ordered ScIn0.2Al0.8 (space group P4/mmm) by r2SCAN => electrons per atom (filled shells, Al 3p) 2.4, band centre from the Fermi level (filled shells, Al 3p) -2.77 eV
La2MgRh4Ge3 (space group P-4m2) by r2SCAN => absorption of a small sphere in water (400 to 700 nm) 16 μm²/μm³, absorption of a small sphere in water (700 to 1350 nm) 6.5 μm²/μm³
L11 NiCu by r2SCAN (remark: the magnetic order is undecided) => net magnetic moment 0.00 μB/atom
BaSrPdAl (space group R3m) by LDA => density of states within about 0.2 eV of the Fermi level 0.956 states/eV per atom, mean Fermi velocity 3.193 10⁵ m/s
TeS2 (space group C2), pressurized to 4 GPa by HSE06 => calculated smallest direct gap 1.550 eV
MnAlSi (space group P4/nmm) by r2SCAN => largest atomic moment 2.20 μB, magnetisation 0.60 T, size of the spin polarisation at Fermi level 25 %, lead of parallel spins over the best other order 21 meV per magnetic atom
alpha-quartz SiO2 (space group P3221), As_Si–C_O pair by r2SCAN (remark: As_Si–C_O(+4) may not be converged; As_Si–C_O can rearrange into a lower defect; the host may rearrange around As_Si–C_O(+4)) => metastable transition level above valence band (+4/+3) -0.20 eV
HoMnO3 (space group P63cm) by PBE0 (remark: 4f levels left out) => calculated band gap 3.42 eV; vs observed: optical gap 1.35 eV (powder, absorption edge)
NbMoIr2Co4 (space group Amm2) by r2SCAN => volume 12.9 Å³/atom
P63/mmc Zr(0001) on Im-3m V(110), fit 3 by r2SCAN+rVV10 => work of separation 4.17 J/m², shortest distance across 2.61 Å, contact potential -0.642 eV
GaAl2P3 (space group I-4m2), under biaxial strain of -1% in the (001) plane by r2SCAN => volume 20.2 Å³/atom
Ir2NiGe (space group Fmmm) by r2SCAN => states at the Fermi level per eV per atom of its element (Ir 5d) 0.83, states at the Fermi level per eV per atom of its element (Ni 3d) 0.77, states at the Fermi level per eV per atom of its element (Ge 4s) 0.054, states at the Fermi level per eV per atom of its element (Ge 4p) 0.047